Calculated properties

Experiment gives Pd (Fm-3m) a shear modulus of 46.1 GPa (fcc), a Young's modulus of 117 GPa (fcc), a C11 of 227.1 GPa (single crystal, 300 K) and a C12 of 176.04 GPa (single crystal, 300 K). According to PBEsol, Pd in Fm-3m, #225 has a DOS near E<sub>F</sub> (about ±0.2 eV) of 2.120 states/eV per atom, a ⟨v<sub>F</sub>⟩ of 2.958 10⁵ m/s, a VRH shear modulus G of 53.21 GPa, a VRH-averaged elastic modulus E of 146.9 GPa, an elastic constant C<sub>11</sub> of 245.6 GPa and an elastic constant C<sub>12</sub> of 182.9 GPa.
According to PBEsol, Ba<sub>2</sub>N in R-3m, #166 (+1% isotropic strain within the (0001) plane) has a DOS near E<sub>F</sub> (about ±0.2 eV) of 0.660 states/eV per atom, a ⟨v<sub>F</sub>⟩ of 2.768 10⁵ m/s, an isotropically averaged Drude plasma energy of 2.186 eV, a Drude plasma frequency for light polarized in the basal plane of 2.563 eV, a Drude plasma energy ħω_p along the c axis of 1.094 eV and a (ρλ)_avg over directions of 30.43 10⁻¹⁶ Ω m².
At the revPBE level, Co<sub>4</sub>Mn<sub>5</sub>V in P4/mmm, #123 (remark: doubtful) shows a DOS near E<sub>F</sub> (about ±0.2 eV) of 0.875 states/eV per atom, a degree of spin polarisation around E<sub>F</sub> of 64.78 % and a largest atomic spin magnetic moment of 2.787 μ_B.
According to PBEsol, Hf<sub>2</sub>CO in R3m, #160 (at the lattice parameters of Hf<sub>2</sub>CN) has a DOS near E<sub>F</sub> (about ±0.2 eV) of 0.381 states/eV per atom, an isotropically averaged Drude plasma energy of 3.633 eV, a Drude plasma frequency for light polarized in the basal plane of 3.528 eV, a Drude plasma energy ħω_p along the c axis of 3.833 eV, a (ρλ)_avg over directions of 18.03 10⁻¹⁶ Ω m² and a (ρλ)_ab of 19.94 10⁻¹⁶ Ω m².